IrLiCs₂F₆ (space group Fm3̄m) | DFT (r2SCAN) | volumetric mass density 6.10 g/cm^3 | ΔE vs. competing phases 56 meV per atom | cohesive energy 4.05 eV atom⁻¹
Ag2PtBr4 (space group Cmce) | r2SCAN+rVV10 | volumetric mass density 6.63 g/cm^3 | ΔE vs. competing phases 33 meV per atom | cohesive energy 2.97 eV atom⁻¹
TiBaGe₃O₉ (space group P6̄c2) | DFT (r2SCAN) | net spin moment 0.0 μB/atom
KSb₂F₇ (space group C2/m) | DFT (r2SCAN) | calculated E_g 4.6 eV
AlB2-type NbB2 (space group P6/mmm), +0.5% uniaxial strain along [0001] | DFT-PBEsol | lowest zone-center optical phonon frequency (negative if imaginary) 432.7 cm-1 | e-ph resistivity at room temperature (I ∥ ab) 8.682 uOhm cm | ρ_ph(300 K) along c 8.707 uOhm cm | dimensionless electron–phonon coupling λ_el-ph 0.693 | conduction-electron mean free path at room temperature 7.462 nm; vs experiment: unstrained NbB2 (P6/mmm): resistivity = 12 μΩ cm (298 K, probably sintered sample), resistivity = 32 μΩ cm (300 K), electron–phonon coupling constant = 0.36 (polycrystal, by McMillan's formula, McMillan formula from calorimetric Tc and Debye temperature)
InSb | PBEsol+D3 | calculated E_g 0.0 eV; vs experiment: band gap = 0.23 eV (zinc blende, literature experimental data extrapolated to 0 K)
Ga₅Co₆Ge₂ (space group R3̄m) | DFT (r2SCAN) | maximum local moment m_max 0.89 μ_B | spontaneous magnetization 0.00 T | absolute DOS spin polarization at E_F 0.0 % | energy gain of the FM state over the most stable alternative spin configuration -1 meV per magnetic atom
Pd₃KH (space group Pm3̄m) | r2SCAN+rVV10 | volumetric mass density 8.25 g/cm^3 | ΔE vs. competing phases 254 meV per atom | cohesive energy 3.22 eV atom⁻¹ | DOS at E_F 0.54 per eV per atom